Q: What does r2SCAN give for ReMnGe2 in P21?
A: The mean atomic volume is 15 Å³/atom.

Q: What does r2SCAN give for Ba2MgB2S6 in C2/m?
A: The 46 component of the elastic stiffness tensor in Voigt notation is 4.3 GPa.

Task: estimate the r2SCAN result for a configurationally random alloy of AlN0.031P0.969 in F-43m.
Answer: ΔH_mix 23.4 meV atom⁻¹, solid-solution interaction parameter W 1.569 eV per shared site, volumetric mass density 2.37 g/cc and unit-cell volume increase over the Vegard value -0.2 %

Task: estimate the r²SCAN+rVV10 result for a monoclinic BiVO4(010)/tetragonal WO3(001) junction.
Answer: work of separation W_sep 0.701 J m⁻² and shortest distance across the interface 2.17 Å

Q: What does PET-OMat-S (machine-learned potential) give for ordered Mg0.5Cd0.5S0.75Se0.25 in P3m1?
A: The frequency of the lowest Γ-point optical mode (negative values denote imaginary frequencies) is 33.62 cm⁻¹.

Q: What does r2SCAN give for Cr3MnB4 in Pmm2?
A: The volume dependence of the magnetic moment, ∂ln m/∂ln V is 3.85 and the bulk modulus is 269 GPa.

Q: What does r²SCAN+D3(BJ) give for a two-dimensional (2D) nanosheet of Nb2Se3 in P3m1 (1-layer-thick film)?
A: The cleavage energy is 0.5 J m⁻².

Q: What does r²SCAN+rVV10 give for Fm-3m ZrB12(100) on P2/c YTaO4(001) (remark: this method failed a lab check: work of separation)?
A: The work of separation W_sep is 1.80 J m⁻².

Task: estimate the PBEsol+SOC result for Ti2AgAu in Pmm2 (3:3 superlattice) (remark: doubtful: the result may owe much to the strain of another method's geometry).
Answer: net magnetic moment μ 0.5 μB per atom

Task: estimate the r2SCAN result for Ca3Pd7Si4 in C2/m.
Answer: real part of the relative permittivity at 633 nm -4.2 and absorptive part ε2 of the complex permittivity for 633 nm light 16

Q: What does r2SCAN give for KThO(AsO4) in C2/c?
A: The K 3p orbital occupancy per atom is 6.0, the band center ε_3p − E_VBM of occupied K states is -11.99 eV, the Th 6d orbital occupancy per atom is 1.4, the band center ε_6d − E_VBM of occupied Th states is -3.08 eV, the Th 5f orbital occupancy per atom is 0.7 and the band center ε_5f − E_VBM of occupied Th states is -1.77 eV.

Q: What does r2SCAN give for Zr4CoAu in P4/mcc?
A: The L* is 80, the color coordinate a* is 1, the b* value is 3 and the colour coordinate C* (CIELAB) is 3.

Q: What does r2SCAN give for Ba3Rh(CN)3 in P63/m (remark: without LO-TO splitting)?
A: The highest-frequency Γ mode without LO–TO splitting is 1781 cm⁻¹.
When it is measured, the highest zone-centre phonon is 1728 cm⁻¹ (powder, Raman spectroscopy).

Q: What does r²SCAN+rVV10 give for P63/mmc Cd(10-10) on I-42m Cu2CdGeSe4(001)?
A: The shortest distance across the interface is 2.65 Å and the interfacial dipole is -0.27 eV.

Task: estimate the r2SCAN result for MgAlO(PO4) in P21/c.
Answer: optical permittivity ε_opt 2.40, ε_ionic 2.79, optical index n 1.55, optical anisotropy Δn 0.024, electronic zero-frequency reflectivity R(0) 0.046 and electronic polarizability 7.52 Å³ per formula unit

Q: What does HSE06+BSE give for CsIF6 in R-3m?
A: The binding energy of the lowest zero-momentum exciton is 2.347 eV, the first bright exciton energy EX is 2.913 eV, the optical absorption threshold at 10 per micron is 2.826 eV, the reflectivity at 589 nm is 6.708 % and the index of refraction at 589 nm is 1.699.

Q: What does r2SCAN give for Sc3CSb in Pm-3m?
A: The unscreened free-carrier plasma energy ħω_p is 4.10 eV, the lowest plasmon energy ħω_pl is 15.64 eV, the solar absorptivity of the opaque material is 54 %, the visible transmittance T_vis at a film thickness of 10 nm is 45 % and the absorptive part ε2 of the interband dielectric function averaged from 800 to 2500 nm is 18.

Task: estimate the r2SCAN result for PdTiNi2Ge2 in P-6m2.
Answer: ΔEf -0.2 eV/atom

Q: What does r2SCAN give for Li2Ca3Al in P-3m1?
A: The Ca 3d projected DOS at the Fermi level (states/eV per Ca atom) is 0.58 and the Al 3p projected DOS at the Fermi level (states/eV per Al atom) is 0.68.

Task: estimate the HSE06 result for LiBC4P4 in P-43m.
Answer: theoretical lowest direct band-gap energy E_dir 4.182 eV and mh* (harmonic average over directions) 2.889 m₀

Q: What does vdW-DF2 give for NbVMn2 in P4/mmm (remark: doubtful)?
A: The ⟨vF⟩ is 4.091 10⁵ m/s.

Task: estimate the PBEsol+DMFT result for Zr3Ru in Pm-3n (remark: doubtful: differences from other cells or methods may come from unequal k-meshes, smearings or other settings).
Answer: maximum PM-phase persistent d-shell moment 0.109 μ_B, largest instantaneous d-electron local moment 1.553 μ_B and quasiparticle mass renormalisation 1.035

Q: What does r²SCAN+rVV10 give for RbAuBr2Cl in C2/m?
A: The me*[001] is 0.069 m₀ and the electron effective mass me* along the b direction is 0.21 m₀.

Q: What does r²SCAN with spin–orbit coupling give for FeCu8 in I4/mmm?
A: The orbital moment per Fe atom (M ∥ a) is 0.050 μ_B.

Q: What does r²SCAN with spin–orbit coupling give for Ti3FeRu4 in P4/mmm?
A: The MAE per unit volume is -0.84 MJ/m³, the magneto-crystalline anisotropy energy E_MCA is -0.59 meV per magnetic atom and the spin-only magnetisation is 0.45 T.

Q: What does r2SCAN give for Lu5Ga3 in P63/mcm?
A: The Ga 4p orbital occupancy per atom is 2.5 and the occupied Ga 4p band center relative to the Fermi level is -1.51 eV.

Task: estimate the r²SCAN+rVV10 result for Y3BiSe2 in P-3m1.
Answer: average atomic basin volume of yttrium from Bader analysis 16.6 Å3, average atomic basin volume of bismuth from Bader analysis 41.2 Å3 and average atomic basin volume of selenium from Bader analysis 32.4 Å3

Q: What does r2SCAN give for a configurationally random alloy of Bi0.75Nb1.25O5 in C2/c?
A: The ΔEf is -2.1 eV/atom.

Q: What does DD-RSH-CAM give for a vacancy on the oxygen sublattice in ordered Hf0.5Zr0.5O2 in P-1 (crystallographic site 2i, (x, y, z) = (0.43, 0.17, 0.34)) (remark: further charges may be stable)?
A: The no-phonon line energy for hole trapping by the defect in charge state +1 is 4.31 eV, the lattice reorganization energy λ (h⁺ capture, initial q = +1) is 1.16 eV, the average phonon energy for hole capture in charge state +1 is 53 meV, the lower bound on the Huang–Rhys factor S for hole capture in charge state +1 is 21.8, the classical energy barrier for hole capture by multiphonon emission at charge +1 is 2.13 eV and the luminescence band maximum for radiative capture of a hole by the defect with charge +1 is 3.15 eV.

Q: What does r2SCAN give for CaNiIrGe2 in I-4m2?
A: The ΔEf is -0.6 eV/atom.

Task: estimate the HSE06 with spin–orbit coupling result for electrons in Sr2ZnPN in P21/m.
Answer: (PF/τ)_max (300 K) 14 ×10¹⁰ W/(m K² s), (PF/τ)_max (600 K) 31 ×10¹⁰ W/(m K² s) and (PF/τ)_max (900 K) 45 ×10¹⁰ W/(m K² s)

Q: What does r²SCAN+rVV10 give for K4La3US8 in R-3m?
A: The net magnetic moment μ is 0.0 μB per atom.